Calculated properties

r2SCAN run on ordered Rb₀.₅Li₀.₅Cl in Cmcm finished: E_f = -2.2 eV/atom
PBEsol run on NiCoSe2 in R-3m finished: magnetic moment per atom = 0.1 Bohr magnetons per atom
r2SCAN+rVV10 run on Y3SnTe2 in Immm finished: nearest-neighbour bond length d(Y–Sn) = 3.02 Å, nearest-neighbour bond length d(Y–Te) = 3.08 Å
PBEsol run on YZn₂AlGa in Pma2, m/n superlattice, m = 2, n = 2 finished: DOS within ~0.4 eV of E_F = 0.249 states/eV per atom
r2SCAN run on V₆Mn₅Ir in Immm finished: shear elastic modulus = 87.1 GPa, Young's modulus = 208 GPa, Poisson ratio = 0.19, mass density = 7.89 g cm⁻³, K = 113 GPa, universal anisotropy index A^U = 0.06
PET-OMat-S (machine-learned potential) run on InGa5N4As2 in P1 finished: E_f = -0.2 eV/atom
a hybrid's calculation of manganese's light (HSE06 ΔSCF on r2SCAN+U's structure, scaled to measurement) run on Mg₂BN₂Br in C2/c finished: luminescence energy of divalent manganese = 1.983 eV
r2SCAN+rVV10 with HSE06 band edges run on BiTaO₄(010)/AgInSe₂(101) heterostructure finished: valence band discontinuity ΔE_v (positive if higher in the film) = -1.31 eV, conduction band discontinuity ΔE_c (positive if higher in the film) = 2.03 eV